Within TM, NbMoN in P31m is found to have a volume of 12.8 Å³ per atom.
In experiments on Hf2Ga (I4/mcm), the volume is 19.74 Å³/atom (diffraction). Within PET-OMAD-S (machine-learned potential), Hf₂Ga in I4/mmm is found to have a volume of 19.4 Å³ per atom.
Ba₇Ti(BO₃)₆ in R3̄ was studied in DFT-r2SCAN, where its volume equals 14.7 Å³ per atom.
Within DFT-r2SCAN, ScZrTe₃ in R3m is found to have a volume of 30.6 Å³ per atom.
Experiment gives Ba2GeS4 (Pnma) a volume of 26.92 Å³/atom (diffraction). Ba₂GeS₄ in Pnma was studied in r2SCAN+rVV10, where its volume equals 26.9 Å³ per atom.
ordered ZnS₀.₆Se₀.₄ in Cm was studied in MACE-MPA-0 (machine-learned potential), where its volume equals 21.6 Å³ per atom.
Within DFT-PBEsol, Bi₂RuAlO₆ in R3̄ (under biaxial strain of +1.5% in the (0001) plane) is found to have a volume of 11.7 Å³ per atom.
Within DFT-r2SCAN, La2Rh4FeAs3 in P-4m2 is found to have a volume of 18.3 Å³ per atom.